{"formula": "DyCuS2 (Pnma, Z = 4, diffraction)", "source": "measured", "cell volume V": "335.2 Å³, or 20.95 Å³ per atom"}
{"formula": "LaIO (P4/nmm, Z = 2, diffraction)", "source": "measured", "cell volume V": "156.7 Å³, or 26.12 Å³ per atom"}
{"formula": "Nb5Si3 (D8_8, P63/mcm, Z = 2)", "source": "measured", "cell volume V": "258.4 Å³, or 16.15 Å³ per atom"}
{"formula": "CaV2O4 (Pnma, 28 atoms per cell, diffraction)", "source": "measured", "cell volume V": "295.2 Å³, or 10.54 Å³ per atom"}
{"formula": "BaTiO3 (Amm2, Z = 2, diffraction)", "source": "measured", "cell volume V": "128.5 Å³, or 12.85 Å³ per atom"}
{"formula": "KAl3(SO4)2(OH)6 (alunite, R-3m, hexagonal axes, Z = 3)", "source": "measured", "cell volume V": "731.6 Å³, or 9.38 Å³ per atom"}
{"formula": "Mn5PB2 (I4/mcm, Z = 4, powder)", "source": "measured", "cell volume V": "322 Å³, or 10.06 Å³ per atom"}
{"formula": "LaNi (Cmcm, 8 atoms per cell)", "source": "measured", "cell volume V": "185.7 Å³, or 23.21 Å³ per atom"}
{"formula": "NaN3 (β, R-3m, hexagonal axes, 12 atoms per cell, single crystal, X-ray diffraction)", "source": "measured", "cell volume V": "175.3 Å³, or 14.60 Å³ per atom"}
{"formula": "CaHg (cubic, Pm-3m, 2 atoms per cell)", "source": "measured", "cell volume V": "52.73 Å³, or 26.37 Å³ per atom"}
{"formula": "CsGaP3HO10 (P2/c, 32 atoms per cell, 295 K, diffraction)", "source": "measured", "cell volume V": "459.5 Å³, or 14.36 Å³ per atom"}
{"formula": "Rb4Mo21S25 (R-3c, hexagonal axes, 300 atoms per cell, diffraction)", "source": "measured", "cell volume V": "6312 Å³, or 21.04 Å³ per atom"}